Computed values

Formula	Space group	System	Functional	Atomic volume [Å³ per atom]	experimental value
SiO$_2$	No. 230	(111) in-plane biaxial strain of +1.5%	DFT (r2SCAN)	17.4	unstrained SiO2 (P3221): volume = 12.56 Å³/atom (298 K, diffraction)
EuGaPb	No. 194	-	SevenNet-0 (machine-learned potential)	29.0	-
Co2Mg3	P-3m1	-	PET-OMat-S (machine-learned potential)	17.3	-
BaP$_3$	No. 12	-	DFT (r2SCAN)	25.2	-
In2GaAsSb2	I-4m2	-	r²SCAN-L	31.0	-
BaFe2F8	C2	-	r²SCAN+U	13.9	-
LaPt	Cmcm	-	revPBE	26.1	-
TiAu$_4$Zn$_3$	No. 123	-	optB86b-vdW	16.1	-